Computed values

1. Nb15Co [Cmmm], +1.6% uniaxial strain along [010]: GFN1-xTB (tight binding) mean atomic volume 18.6 Å^3/atom
2. Pb₆STe₅ [C2/m], +2% biaxial strain in the (010) plane, other dimensions held: DFT-PBEsol electron effective mass m* 0.13 m0
3. intermetallic BaRhIn₂ [Cmcm]: DFT-r2SCAN bare intraband plasma frequency ħω_p 3.86 eV, smallest eigenvalue of the unscreened plasma frequency tensor 2.98 eV, first (lowest) plasmon energy 10.73 eV, localised surface plasmon Q factor (−ε_1/ε_2) for 633 nm light 0.22, absorptance averaged over the solar spectrum in the opaque limit 43 %, VLT (10 nm film) 36 %
4. Tl2SiS3 [P-1]: r2SCAN+rVV10 6s orbital population per Tl atom (occupied states) 1.9, barycentre of the filled part of the Tl 6s band referenced to the valence band edge E_v -3.96 eV, 6p orbital population per Tl atom (occupied states) 0.9, 3p orbital population per Si atom (occupied states) 2.2, 3p orbital population per S atom (occupied states) 4.6, barycentre of the filled part of the S 3p band referenced to the valence band edge E_v -2.42 eV
5. Ag₂PbGeS₂Se₂ [C2]: PET-MAD-S 1.6 (machine-learned potential) lowest q = 0 optical phonon frequency ν_opt (minus sign if imaginary) 30.81 cm-1
6. alpha-KHF2 [I4/mcm]: DFT-r2SCAN H quadrupolar coupling magnitude 0.054 MHz, H NQR frequency ν_NQR (highest line) 0.041 MHz, principal EFG component V_zz at the F site 9.94 ×10²¹ V/m², asymmetry parameter of the electric field gradient at F 0.07
7. intermetallic CoNiCu [P4/nmm]: DFT-r2SCAN rigidity modulus 85.8 GPa, modulus of elasticity 225 GPa, transverse contraction ratio 0.31, D_calc 9.23 g/cm3, hydrostatic bulk modulus 200 GPa, A_U 1.2
8. Rb3NaCr2Br9 [P-3m1]: r2SCAN+U+rVV10 saturation magnetic polarisation J_s 0.18 T
9. Sn(SO₄)₂ [P2₁/c], face: (0 1 0), atoms: as cut: a search for surface states (r2SCAN) calculated energy gap at the crystal face 0.83 eV
10. AlP(001) covered by MoIr: DFT-r2SCAN γ_int 1.21 J m⁻²
11. RhPb [P6/mmm]: optB88-vdW E_f -0.04 eV per atom; vs measured: formation enthalpy -33 kJ/mol (high-temperature direct synthesis calorimetry)
12. Cd₂InPN₄ [Pmn2₁]: DFT (LDA) (remark: doubtful: it includes the strain energy of another functional's geometry) E_f -0.34 eV per atom
13. TiCrN [P4/nmm]: SevenNet-l3i5 (machine-learned potential) E_f -1.14 eV per atom
14. LiGa₂SbSe₂ [I4̄m2]: r2SCAN+rVV10 E_f -0.70 eV per atom
15. AcCrSbO₆ [Cc]: r2SCAN+U n-type DOS effective mass 15 m0, effective density of states in the conduction band at 300 K 1.4e+21 per cm³, energy of the next same-spin conduction band above the lowest conduction band 0.00 eV, m_h* 7.2 m0, m*_DOS,h 5.5 m0, N_V (300 K) 3.3e+20 per cm³
16. C₁₅H₁₈O₄ [P2₁]: r2SCAN+rVV10 2p orbital population per C atom (occupied states) 2.8, barycentre of the filled part of the C 2p band referenced to the valence band edge E_v -4.55 eV, 1s orbital population per H atom (occupied states) 0.7, barycentre of the filled part of the H 1s band referenced to the valence band edge E_v -4.97 eV, 2p orbital population per O atom (occupied states) 4.5, barycentre of the filled part of the O 2p band referenced to the valence band edge E_v -3.87 eV
17. InTa₀.₇₅Nb₀.₂₅O₄ [P2/c], random alloy: DFT-HSE06 calculated band gap with SOC 5.08 eV, calculated minimum direct band gap 5.30 eV, calculated band-gap bowing 0.57 eV
18. intermetallic Ba₆PdPt₂ [P3̄m1]: r2SCAN+rVV10 D_calc 5.48 g/cm3, formation energy with respect to competing phases 3 meV per atom, cohesive energy E_c 3.92 eV per atom, electronic DOS g(E_F) 0.43 per eV per atom
19. Gd₂SiO₅ [P2₁/c]: DFT-r2SCAN mass-specific heat capacity at 300 K 0.352 kJ/(kg K)
20. CsAgS [Cmcm]: r2SCAN+rVV10 n-type DOS effective mass 0.70 m0, effective density of states in the conduction band at 300 K 1.5e+19 per cm³, energy difference between the first and second conduction bands 0.08 eV, m_h* 1.2 m0, m*_DOS,h 1.4 m0, N_V (300 K) 4.1e+19 per cm³
21. intermetallic IrCuGaAl [Cmme]: DFT-r2SCAN mean atoms-in-molecules (AIM) basin volume for Ir 22.9 Å³, mean atoms-in-molecules (AIM) basin volume for Cu 13.6 Å³, mean atoms-in-molecules (AIM) basin volume for Ga 11.7 Å³, mean atoms-in-molecules (AIM) basin volume for Al 5.5 Å³
22. Ba3Zr2O7 [I4/mmm]: DFT-r2SCAN mean atomic volume 16.1 Å^3/atom
23. W2Mo2CrN5 [P3m1], P3m1 order with 4% unlike pairs: PBEsol+DMFT highest long-lived on-site d-electron moment in the paramagnetic (PM) phase 1.406 μB, max. instantaneous d moment 2.389 μB, effective mass enhancement 1.495
24. hexagonal perovskite Ba₃Cr₂WO₉, (101̄2) facet, top layer Ba (out of BaO₂), then a half-occupied layer of Ba, 2 O (out of BaO₂), Cr, 2 O, O, Ba, Cr₂W₂O₈, Ba, O, 2 O, Cr and BaO₂, from the bulk band edges: DFT-HSE06 surface electron affinity (EA) 1.02 eV
25. intermetallic Cr₅Rh [P4/mmm]: optB86b-vdW (remark: doubtful: it includes the strain energy of another functional's geometry) E_f 0.15 eV per atom
26. Ag₂GaBS₄ [I4̄], S_Ga: DFT-HSE06 (remark: further charges may be stable) charge-state transition level (+/0) referenced to the VBM 0.01 eV, charge-state transition level (+/0) under the CBM 2.81 eV, charge-state transition level (0/-) referenced to the VBM 0.85 eV, charge-state transition level (0/-) under the CBM 1.96 eV, charge-state transition level (-/3-) referenced to the VBM 1.96 eV, charge-state transition level (-/3-) under the CBM 0.85 eV
27. BaCa2As2 [P-3m1]: r2SCAN+rVV10 electron effective mass m* 0.60 m0
28. SnS [Cmc21], at 2 GPa: PBEsol on HSE06 bands + spin-orbit coupling isotropic average of the electron mobility at T = 300 K 213.1 cm² V⁻¹ s⁻¹, orientation-averaged mobility of holes at 300 K 298.6 cm² V⁻¹ s⁻¹; vs measured: SnS (Pnma): electron mobility 8.3 cm²/(V s) (polycrystal, n-type, grain-boundary scattering present); SnS (orthorhombic, distorted NaCl, Pnma) at ambient pressure: hole mobility 90 cm²/(V s) (300 K)
29. intermetallic V₄W₅Cr [P4/mmm]: DFT-r2SCAN lightness in the CIE L*a*b* color space 80, CIELAB a* 0.00, yellowness (b*) 1, chroma (C*_ab) 1
30. Ba₄O₃F₂ [C2/m]: DFT-r2SCAN principal EFG component V_zz at the F site -0.40 ×10²¹ V/m², asymmetry parameter of the electric field gradient at F 0.83
31. chalcopyrite-type CuPN₂, neutral Va_P, P-rich: DFT-r2SCAN unrelaxed defect formation energy 8.80 eV, Δμ_tot 5 μB
32. intermetallic La₃Fe₄Sn₁₃ [Pm3̄n]: DFT-r2SCAN D_calc 7.69 g/cm3, formation energy with respect to competing phases 128 meV per atom, cohesive energy E_c 3.85 eV per atom, electronic DOS g(E_F) 0.44 per eV per atom